Task: estimate the r2SCAN meta-GGA result for YPd2Cu3 [P6/mmm].
Answer: shear modulus 53.0 GPa, Young modulus 141 GPa, ν 0.33, mass per unit volume 8.65 g cm⁻³, bulk modulus under hydrostatic loading 135 GPa and elastic anisotropy index Aᵁ 0.17

Q: What does r2SCAN+U give for YCrTeO6 [P-31c] (at 600 K)?
A: The lattice thermal conductivity is 6.1 W/(m·K), the monoisotopic lattice thermal conductivity is 6.1 W/(m·K), the lattice thermal conductivity at a grain size of 100 nm is 4.5 W/(m·K), the lattice thermal diffusivity is 2.0 mm²/s, the ρc_v is 3.08 MJ/(m³ K) and the heat-capacity-weighted mean anharmonic linewidth relative to frequency (%) is 1.8.

Q: What does HISS give for α-La2S3?
A: The V/N is 25.0 Å³ per atom.
Experimentally, it has a volume of 25.78 Å³/atom (diffraction).

Q: What does r2SCAN+rVV10 give for TlBaVS4 [P21/m]?
A: The effective mass of electrons along the crystallographic b axis is 1.2 m₀, the effective electron mass at 14° to the [10−1] direction is 1.7 m₀ and the effective electron mass at 3° to the [101] direction is 4.1 m₀.

Task: estimate the r2SCAN with HSE06 band edges result for Ge vacancy in Ag3Sn2Ge3P6 [I-43m] (in the growth that favours it most) (remark: further charges may be stable).
Answer: energy of formation for net charge 0 with the electron chemical potential at the VBM 1.06 eV and energy of formation for net charge -4 with the electron chemical potential at the VBM 3.30 eV

Q: What does r2SCAN meta-GGA give for Ag3GeP7 [P21/m]?
A: The C11 is 144 GPa, the C12 is 52.5 GPa, the C13 is 39.7 GPa, the C22 is 142 GPa, the C23 is 32.3 GPa and the C33 is 147 GPa.

Task: estimate the HSE06 hybrid DFT result for ordered GaP0.75Sb0.25 [R3m] (remark: doubtful: it includes the strain energy of another functional's geometry).
Answer: E_form -0.38 eV/atom

Task: estimate the r2SCAN+rVV10 result for AgInGeSe4 [I-4] (at 600 K).
Answer: cubic-to-harmonic force ratio in percent at classical thermal displacements 28, percent 4-phonon contribution to τ⁻¹ of heat-carrying phonons 31 and percentage of κ_lat carried by phonon coherences 14

Q: What does r2SCAN+rVV10 give for Mg5Al2Te8 [I-4m2]?
A: The E_form is -0.84 eV/atom.

Q: What does r2SCAN+SOC give for TlCrO4F [C2/m]?
A: The energy separation of the spin-split valence bands is 0.00 meV, the coefficient α of the SOC-induced valence-band spin splitting is 0.00 eV Å, the spin splitting of the conduction band is 0.00 meV and the coefficient α of the linear-in-k spin splitting in the conduction band is 0.00 eV Å.

Q: What does r2SCAN+rVV10 give for BeCdSn2As4 [I-4]?
A: The valence-band hole effective mass within the ab plane is 0.29 m₀ and the m_h* along c is 0.37 m₀.

Task: estimate the DFT-LDA result for HfTi2V6Mn3 [Immm].
Answer: D(E) averaged from about 0.4 eV below to about 0.4 eV above E_F 1.050 states/eV per atom

Q: What does BEEF-vdW give for La2Cu2O5 [P42/m]?
A: The E_form is -2.21 eV/atom.

Q: What does r2SCAN meta-GGA give for TiTe [Pnma]?
A: The C11 is 111 GPa, the C12 is 40.5 GPa, the C13 is 38.7 GPa, the C22 is 91.9 GPa, the C23 is 10.5 GPa and the C33 is 94.0 GPa.

Task: estimate the GGA-PBEsol result for Na3Ag3As2 [R-3m].
Answer: G_H 13.33 GPa, modulus of elasticity (Hill average) 35.48 GPa, elastic stiffness coefficient c11 65.14 GPa, elastic stiffness coefficient c12 21.29 GPa, elastic stiffness coefficient c13 20.25 GPa and elastic stiffness coefficient c33 60.32 GPa

Q: What does r2SCAN, against HSE06's band edges give for hydrogen at an interstitial site (H_i) in ZnAu2SiTe4 [P-4] (remark: relaxed again to a volume 9% smaller than its try's)?
A: The donor CTL below the CB minimum is 1.16 eV, the energy of the defect's acceptor level (E_VBM = 0) is 0.90 eV, the distance of the deepest charge transition level from the closer band edge is 0.90 eV and the defect formation energy of interstitial hydrogen in the +1 charge state for E_F at the top of the valence band is 0.63 eV.